First-principles data

| compound | space group | method | remark | result | lab value |
|---|---|---|---|---|---|
| strontium zirconate | Pnma | HSE06 | - | calculated least direct gap 5.36 eV; calculated band gap with spin-orbit coupling 5.33 eV; density 5.46 g/cm³; energy above competing phases -35 meV/atom | density 5.48 g/cm³ |
| Ga1 Pr1 Te2 | P21/m | HSE06 | 4f levels left out | calculated least direct gap 1.38 eV | - |
| N3 Nb1 Sr3 | P63/m | HSE06 | - | calculated least direct gap 1.50 eV; calculated band gap with spin-orbit coupling 1.42 eV | - |
| SrAlIO6 | P-31c | HSE06 | - | calculated least direct gap 5.06 eV | - |
| Ac1 Br1 F1 I1 | R3m | r2SCAN+rVV10 | - | calculated least direct gap 4.03 eV; calculated band gap with spin-orbit coupling 3.66 eV | - |
| Cd1 O6 Po1 Ra2 | Fm-3m | HSE06 | - | calculated least direct gap 0.78 eV; calculated band gap with spin-orbit coupling 0.79 eV; calculated least direct gap with spin-orbit coupling 0.79 eV | - |
| ruthenium tetrabromide | Cmmm | HSE06 | - | calculated least direct gap 1.58 eV | - |
| La1 O7 Y1 Zr2 | Imma | HSE06 | - | calculated least direct gap 5.00 eV; calculated band gap with spin-orbit coupling 4.96 eV | - |
| LiHgPS4 | I-4 | HSE06 | - | calculated least direct gap 3.56 eV; calculated band gap with spin-orbit coupling 3.35 eV; calculated least direct gap with spin-orbit coupling 3.56 eV | - |
| ordered Mg0.25Zn0.75S | P-43m | r2SCAN+rVV10 | - | calculated least direct gap 2.93 eV | Mg0.25Zn0.75S (alloy, P63mc): band gap 3.95 eV (film, 300 K, optical transmission) |
| H1 Na1 O6 V2 | C2/c | HSE06 | - | calculated least direct gap 4.65 eV; calculated band gap with spin-orbit coupling 4.60 eV | - |
| Ba2 Bi2 O2 Se3 | C2/m | GW (G0W0@r2SCAN) | - | calculated least direct gap 2.26 eV; quasiparticle weight at valence top 0.76; quasiparticle weight at conduction bottom 0.79; calculated band gap with spin-orbit coupling 1.77 eV; calculated least direct gap with spin-orbit coupling 1.77 eV | - |
| Ag1 Cr4 Ga1 Se8 | F-43m | HSE06 | - | calculated least direct gap 0.56 eV | - |
| Cs1 Np1 O8 P2 | P-3 | r²SCAN | - | calculated least direct gap 1.30 eV | - |
| B1 K1 O4 Si1 | P31c | HSE06 | - | calculated least direct gap 7.31 eV; calculated band gap with spin-orbit coupling 7.31 eV | - |
| silver fluoride | Cmcm | HSE06 | - | calculated least direct gap 2.10 eV; calculated band gap with spin-orbit coupling 0.99 eV; calculated least direct gap with spin-orbit coupling 2.02 eV | AgF (Fm-3m): smallest direct gap 4.63 eV (single crystal, direct transition at zone centre); AgF (rocksalt, Fm-3m): band gap 2.8 eV (indirect) |